First-principles data

crystal  symmetry  case  functional  remark  result  lab value
MgPtSr  Pnma, orthorhombic  -  r2SCAN  -  ρ_calc 7.07 g/cm^3; formation energy ΔE_cp relative to the most competing phases -35 meV per atom; cohesive energy per atom 3.86 eV per atom; density of states at the Fermi level 0.31 per eV per atom  -
rock-salt scandium monosulfide  Fm-3m, cubic  +2.25% uniaxial strain along [110]  PBEsol  doubtful  resistivity ρ at 300 K 29.9 μΩ-cm  unstrained ScS (Fm-3m): resistivity 20 μΩ cm (300 K)
InLiP₂Se₆  P-31c, trigonal  start: r²SCAN  G₀W₀@r2SCAN  -  minimum direct G0W0 band gap (r2SCAN starting point) 2.50 eV; G₀W₀/r²SCAN gap difference E_g(direct) − E_g(fundamental) 0.27 eV  -
Be2FeF7  Cmmm  -  r2SCAN+U  -  ρ_calc 1.98 g/cm^3  -
cadmium cyanamide (CdCN₂)  P6₃/mmc, hexagonal  -  r2SCAN+rVV10  -  net magnetic moment μ 0.00 μB/atom  -
TiNb3Ru4  Im-3m  -  PBE  -  ρ_calc 9.68 g/cm^3; formation energy ΔE_cp relative to the most competing phases 24 meV per atom; cohesive energy per atom 6.97 eV per atom; density of states at the Fermi level 1.46 per eV per atom  -
Cu₂O₆TcZn  P1, triclinic  -  r2SCAN  the magnetic order is undecided  net magnetic moment μ 0.00 μB/atom  -
Br₂ClCsGe  Cmcm, orthorhombic  gap: G0W0, wavelength: 589, thickness: 500  G₀W₀@r2SCAN  -  calculated G0W0 band gap used for the scissor correction of the spectrum 3.93 eV  -
BiLi₂Pb  Fm-3m, cubic  -  r2SCAN+rVV10  -  ρ_calc 7.90 g/cm^3; formation energy ΔE_cp relative to the most competing phases 53 meV per atom; cohesive energy per atom 2.59 eV per atom; density of states at the Fermi level 0.36 per eV per atom  -
barium monosilicide (BaSi)  Cmcm, orthorhombic  -  PBEsol  doubtful  dimensionless electron–phonon coupling λ_el-ph 0.217; average distance an electron travels between collisions at 300 K 8.073 nm  -
sodium arsenide (Na₃As)  P6₃/mmc, hexagonal  -  PBEsol  without LO-TO splitting  ω_max(Γ) 210 cm^-1  -
NaPtSb  F-43m  -  r2SCAN  -  flat-surface solar absorptance 29 %; negative of the ratio of the real to the imaginary part of the permittivity at 633 nm 2.36; reflectance R at λ = 633 nm 79 %; visible light transmittance of a film 10 nm thick 64 %  -
AsCdPt₅  P4/mmm, tetragonal  -  r2SCAN+rVV10  -  net magnetic moment μ 0.00 μB/atom  -
HfTaSe  P4/nmm  -  PBEsol with the coupling to phonons  -  Sommerfeld coefficient 6.38 mJ/(mol K²)  -
Ga₅InN₆  P3m1, trigonal  -  PBEsol  -  calculated min. direct gap 0.703 eV  -
ordered Mg₀.₂₅Zn₀.₇₅Se  I-42m, tetragonal  -  PET-MAD-S 1.6 (machine-learned potential)  -  lowest Γ-point phonon frequency excluding acoustic modes (imaginary reported as negative) 76.72 cm^-1; average lattice thermal conductivity at 300 K 14.60 W m-1 K-1; κ_ph(300 K) perpendicular to the c axis 14.88 W m-1 K-1; c-axis phonon thermal conductivity κ_ph at T = 300 K 14.02 W m-1 K-1; mean κ_lat of the monoisotopic crystal at T = 300 K 15.40 W m-1 K-1  -
zinc-blende indium phosphide  F-43m, cubic  -0.5% biaxial strain in the (001) plane  PBEsol on HSE06 bands with spin–orbit coupling  -  orientation-averaged electron mobility at 300 K 3727 cm2/V·s; electron mobility at 300 K averaged over directions in the strained plane 3729 cm2/V·s; electron mobility μ_⊥ (perpendicular to the strained plane, T = 300 K) 3724 cm2/V·s; Tr(μ_h)/3 at T = 300 K 184.8 cm2/V·s; average hole mobility in the strained plane at 300 K 194.3 cm2/V·s; hole mobility μ_⊥ at 300 K (perpendicular to the strain plane) 165.9 cm2/V·s  unstrained InP (F-43m): electron mobility 5400 cm²/(V s) (300 K, handbook's upper value for pure samples), hole mobility 150 cm²/(V s) (295 K)
perovskite calcium stannate  -  -  r2SCAN+rVV10  -  heat of formation -2.58 eV per atom  -
Ba₂O₆PaY  R-3, rhombohedral  -  HSE06  -  calculated VBM–CBM gap 5.52 eV  -
MgNa₃NbO₅  P2/c, monoclinic  -  r2SCAN  -  mean atomic volume 11.3 A^3/atom  -
CCl₂Hf₂In₃  P-3m1, trigonal  -  r2SCAN+rVV10  -  ρ_calc 7.56 g/cm^3; formation energy ΔE_cp relative to the most competing phases 35 meV per atom; cohesive energy per atom 5.00 eV per atom; density of states at the Fermi level 0.28 per eV per atom  -
CsLuTe₂  R-3m, rhombohedral  -  DD-r2SCANH with spin-orbit coupling  -  calculated VBM–CBM gap 2.05 eV  -
BrNZn₂  I-42d, tetragonal  -  HSE06  -  calculated minimum direct energy gap 2.91 eV; ρ_calc 5.20 g/cm^3; formation energy ΔE_cp relative to the most competing phases 21 meV per atom  BrNZn2 (Pna21): band gap 3.28 eV
rutile rhodium dioxide  -  -  PBEsol  -  mean atomic volume 10.2 A^3/atom  -
Al₂Re  P6₃/mmc, hexagonal  -  PBEsol  -  lowest Γ-point phonon frequency excluding acoustic modes (imaginary reported as negative) 102.8 cm^-1  -
rock-salt strontium oxide  Fm-3m, cubic  -0.5% biaxial strain in the (111) plane  PET-MAD-S 1.6+D3(BJ) (machine-learned potential)  -  mean atomic volume 16.9 A^3/atom  unstrained SrO (Fm-3m): volume 17.18 Å³/atom (diffraction)
WO3  Pm  -  r2SCAN+U  -  ρ_calc 6.90 g/cm^3; formation energy ΔE_cp relative to the most competing phases 10 meV per atom  WO3 (P21/c): density 7.27 g/cm³ (X-ray density)
LaNiIrAl5  Imm2  -  r2SCAN  -  heat of formation -0.75 eV per atom  -
Cs₂PdS₂  Immm, orthorhombic  -  r2SCAN  -  r2SCAN-calculated ε_inf 5.47  -
cadmium hafnate (CdHfO₃)  R-3, rhombohedral  -  HSE06  -  heat of formation -2.59 eV per atom  -
rock-salt PbTe  Fm-3m  -  PBE  -  mean atomic volume 35.3 A^3/atom  volume 33.60 Å³/atom (diffraction)
InNaO₆Zr₂  R-3, rhombohedral  -  r2SCAN+rVV10  -  net magnetic moment μ 0.00 μB/atom  -